Calculated properties

At the r2SCAN level, K4CaZn3F12 in Im-3m, #229 shows a K 3p orbital occupancy per atom of 6.0, a K 3p-band center vs. VBM (occupied states) of -11.07 eV, a Zn 3d orbital occupancy per atom of 10, a Zn 3d-band center vs. VBM (occupied states) of -3.16 eV, a F 2p orbital occupancy per atom of 5.8 and a F 2p-band center vs. VBM (occupied states) of -2.64 eV.
According to r2SCAN, FrCsPb2F6 in Fm-3m, #225 has a volumetric mass density of 6.460 g/cm^3, a mean NN distance of 2.623 Å, an a of 9.688 Å, a mean bond length at the Fr site for 12-fold coordination of 3.425 Å and a mean bond length at the Cs site for 12-fold coordination of 3.425 Å.
Measurements on AgLa (Pm-3m) find a volume of 26.58 Å³/atom (diffraction). At the PBEsol level, AgLa in Pm-3m shows a V/N of 26.4 Å³ per atom.
According to r2SCAN, YZrAs in I4/mmm, #139 has a K0 of 92 GPa.